Formation energy, by material and method

monoclinic Fe2(SO4)3. Calculations give -1.603 eV/atom with r2SCAN+U and -1.515 eV/atom with HSE06 hybrid DFT. Experiment gives -2585.2 kJ/mol, or -1.5761 eV/atom (formation enthalpy, monoclinic, 298.15 K, acid solution calorimetry).

MnP-type CrP. Calculations give -0.676 eV/atom with DFT-LDA, -0.432 eV/atom with r2SCAN meta-GGA and -0.556 eV/atom with GGA-PBE. Experiment gives -124 kJ/mol, or -0.643 eV per atom (formation enthalpy, at 298 K, by chemical transport), -124.2 kJ/mol, or -0.6434 eV/atom (formation enthalpy, 298.15 K, chemical vapour transport equilibria) and -106.7 kJ/mol, or -0.5529 eV/atom (formation enthalpy, 298 K, relative to red phosphorus).

rock-salt RbH (Fm-3m). Calculations give -0.257 eV/atom with r2SCAN meta-GGA, -0.202 eV/atom with PBE0 and -0.185 eV/atom with HSE06 hybrid DFT. Measurements give -52.3 kJ/mol, or -0.271 eV/atom (formation enthalpy, powder, tabulated standard enthalpy of formation) and -12 kcal/mol, or -0.26 eV/atom (formation enthalpy, rock-salt, 298 K).

K2PtCl6-type Rb2MoCl6. Calculations give -1.721 eV/atom with r2SCAN meta-GGA, -1.476 eV/atom with GGA-PBE and -1.616 eV/atom with PET-OMat-S (machine-learned potential). In the lab it is -1479 kJ/mol, or -1.703 eV/atom (formation enthalpy, single crystal, 298 K).

SmAlO3 perovskite. Calculations give -3.432 eV/atom with HSE06 hybrid DFT, -3.379 eV/atom with GGA-PBEsol and -3.458 eV/atom with PBE0. In the lab it is -1790 kJ/mol, or -3.7104 eV/atom (formation enthalpy, perovskite, 298 K).

α-Bi2O2(SeO3) (Aem2). Calculations give -1.182 eV/atom with GGA-PBEsol, -1.121 eV/atom with GGA-PBE and -1.384 eV/atom with DFT-LDA. Experiment gives -902.5 kJ/mol, or -1.169 eV/atom (formation enthalpy, polycrystal, 298.15 K, solution calorimetry).

(NH4)2PdCl6 (Fm-3m). Calculations give -0.677 eV/atom with HSE06+D3 and -0.719 eV/atom with r2SCAN+rVV10. Experiment gives -244.2 kcal/mol, or -0.6229 eV/atom (formation enthalpy).

K2O2 (Cmce). Calculations give -1.338 eV/atom with DFT-LDA, -1.115 eV/atom with GGA-PBEsol and -1.04 eV/atom with PBE0. In the lab it is -496 kJ/mol, or -1.29 eV/atom (formation enthalpy, 298 K) and -494.1 kJ/mol, or -1.28 eV/atom (formation enthalpy, 298.15 K).

EuTe (Fm-3m). Calculations give -1.719 eV/atom with PET-OMat-S (machine-learned potential), -1.714 eV/atom with MACE-MPA-0 (machine-learned potential) and -1.704 eV/atom with GGA-PBEsol. Measurements give -389.9 kJ/mol, or -2.021 eV/atom (formation enthalpy, rock-salt, 298 K).

ErCl3 (C2/m). Calculations give -2.354 eV/atom with GGA-PBEsol, -2.345 eV/atom with GGA-PBE and -2.623 eV/atom with r2SCAN meta-GGA. Measurements give -229.1 kcal/mol, or -2.484 eV/atom (formation enthalpy, 298 K) and -970 kJ/mol, or -2.51 eV/atom (formation enthalpy, 298 K).

1T-TiTe2 (P-3m1). Calculations give -0.827 eV/atom with r2SCAN meta-GGA, -0.714 eV/atom with GGA-PBEsol and -0.837 eV/atom with PBE0. Experiment gives -50.9 kcal/mol, or -0.736 eV/atom (formation enthalpy).

LiPF6 (R-3). Calculations give -2.719 eV/atom with GGA-PBE, -3.001 eV/atom with r2SCAN+rVV10 and -2.961 eV/atom with r2SCAN meta-GGA. In the lab it is -2296 kJ/mol, or -2.975 eV/atom (formation enthalpy, 298.15 K).

orthorhombic KSCN. Calculations give -0.426 eV/atom with PET-OMAD-S (machine-learned potential), -0.431 eV/atom with GGA-PBEsol and -0.43 eV/atom with HSE06 hybrid DFT. Measurements give -48.62 kcal/mol, or -0.5271 eV/atom (formation enthalpy, 298 K).

Ca(N3)2 (Fddd). Calculations give -0.626 eV/atom with DFT-LDA, -0.201 eV/atom with r2SCAN meta-GGA and -0.121 eV/atom with GGA-PBE. Experiment gives 14.6 kJ/mol, or 0.0216 eV/atom (formation enthalpy), 3.5 kcal/mol, or 0.0217 eV/atom (formation enthalpy, 298 K), 14 kJ/mol, or 0.0207 eV/atom (formation enthalpy, orthorhombic) and 46.15 kJ/mol, or 0.06833 eV/atom (formation enthalpy, thermochemical measurement).

SnCl2·2H2O (P21/c). Calculations give -1.137 eV/atom with r2SCAN+rVV10. Measurements give -945.2 kJ/mol for SnCl2(H2O)2, or -1.088 eV/atom (formation enthalpy, 298 K).

cubic NiO. Calculations give -0.78 eV/atom with DFT-LDA, -1.499 eV/atom with PBE0 and -1.481 eV/atom with HSE06 hybrid DFT. Experiment gives -244 kJ/mol, or -1.26 eV/atom (formation enthalpy, 298 K), -57.5 kcal/mol, or -1.25 eV/atom (formation enthalpy, 298 K) and -240 kJ/mol, or -1.24 eV/atom (formation enthalpy, cubic, 298 K).